TiNBr/MoS2 vdW heterojunction by r²SCAN+rVV10 with HSE06 band edges (remark: this method failed a lab check: barrier for holes) => valence-band offset (bottom layer minus the top layer) 0.729 eV
orthorhombic antiperovskite Ca3GeO (Pnma) by r²SCAN => RMS atomic displacement (O, a axis, 298 K) 0.080 Å, root-mean-square displacement of oxygen atoms along b at 298 K 0.081 Å, rms vibrational amplitude of oxygen in the c direction at 298 K 0.081 Å
Cs2Rb5Au3O2 (I4/mmm) by r²SCAN => highest ν_NQR(O) 0.004 MHz
Zr4Au2In5 (P2/m) by r²SCAN => real dielectric function ε_1(633 nm) 1.6, ε_2 at 633 nm 22
KLiSnS2 (C2/m) by HSE => theoretical minimum vertical gap between the valence and conduction bands 2.43 eV, theoretical E_g (with SOC) 2.42 eV, theoretical E_g^dir (with SOC) 2.42 eV
Cu2CdSiSe2S2 (C2), F at the S position (F_S), growth conditions giving the lowest defect formation energy by r²SCAN with HSE06 band edges => energy of formation for net charge +1 with the electron chemical potential at the VBM 0.55 eV, energy of formation for net charge 0 with the electron chemical potential at the VBM 2.37 eV, energy of formation for net charge -1 with the electron chemical potential at the VBM 3.72 eV
1T-platinum(IV) sulfide by optB86b-vdW => cell volume per atom 18 Å3/atom [observed: volume = 18.26 Å³/atom (diffraction)]
LaOF (P4/nmm) by HSE => theoretical minimum vertical gap between the valence and conduction bands 6.14 eV, theoretical E_g (with SOC) 6.12 eV
Ca5Co2N6 (C2/c) by r²SCAN => 46 component of the elastic stiffness tensor in Voigt notation -10.9 GPa
Sc3GaS6 (Cmc21) by r²SCAN => energy above the convex hull 75 meV per atom, cohesive energy per atom 5.04 eV per atom, volumetric mass density 3.31 g/cc
K4HfO4 (P-1) by r²SCAN => d_NN(Hf–O) 1.96 Å, d_NN(K–O) 2.63 Å
α-iron sesquioxide (R-3c), absolute temperature 300 K by r²SCAN+U => lattice contribution to the thermal conductivity parallel to a 14 W/mK, κ_L,b 14 W/mK, lattice thermal conductivity κ_l in the c direction 15 W/mK [observed: thermal conductivity = 14.7 W/(m K) (hematite, in the basal plane, 298 K), thermal conductivity = 12.1 W/(m K) (haematite, single crystal, along c, 298 K)]